Formula; Space group; System; Functional; Remark; Result; measured
Ag2PdHg2Cl8; #12; -; HSE06; -; calculated electronic band gap 2.23 eV; -
Fe2Ni; #63; -; r2SCAN; metallic, and in good metals electrons carry most of the heat; "Pugh's ductility index (B/G) 2.79; v_l 5.79 km/s; shear-wave speed c_s 2.85 km/s; average sound speed v_avg 3.20 km/s; characteristic Debye temperature Θ 421 K; amorphous limit of the lattice thermal conductivity 1.2 W/m·K"; Fe2Ni (alloy, Fm-3m): Debye temperature = 372.7 K (from elastic constants, from ultrasonic elastic constants at 298 K)
ceria (CeO2); #225; O-site F (FO); HSE06; further charges may be stable; "E_ZPL (hole capture, initial charge 0) 2.97 eV; Franck–Condon shift for hole capture at charge 0 0.71 eV; average vibrational quantum for hole capture by a center of charge 0 64 meV; lower bound on the electron–phonon coupling strength (Huang–Rhys S) for hole capture at defect charge 0 11.2; crossing-point barrier for nonradiative multiphonon hole capture by the center in charge state 0 1.80 eV; peak emission energy E_em for hole capture at charge 0 (if radiative) 2.26 eV"; -
CN; #58; -; HSE06; -; "clamped-ion dielectric permittivity ε(∞) 4.81; n 2.19; optical birefringence 0.130; sub-bandgap reflectance 0.140; electronic contribution to the polarizability 1.64 Å³ per formula unit"; CN (Pbca): refractive index = 1.462 (film, at 670 nm, 100 K, two-laser interferometry)
hexagonal close-packed Sm; -; -; r2SCAN; -; shortest Sm–Sm distance 3.63 Å; -
CrZr6I12; #148; -; r2SCAN+rVV10; -; "elastic constant C11 47.8 GPa; elastic constant C12 11.9 GPa; elastic constant C13 10.1 GPa; elastic constant C33 36.6 GPa; elastic constant C44 15.2 GPa; elastic constant C14 1.3 GPa"; -
PbAs2Te4 (001); #12; -; r2SCAN+rVV10; -; surface energy σ 0.25 J/m²; -
In3GaAl2PN5; Cm; -; PBEsol; -; N(E) within ~0.4 eV of E_F 0.063 states/eV per atom; -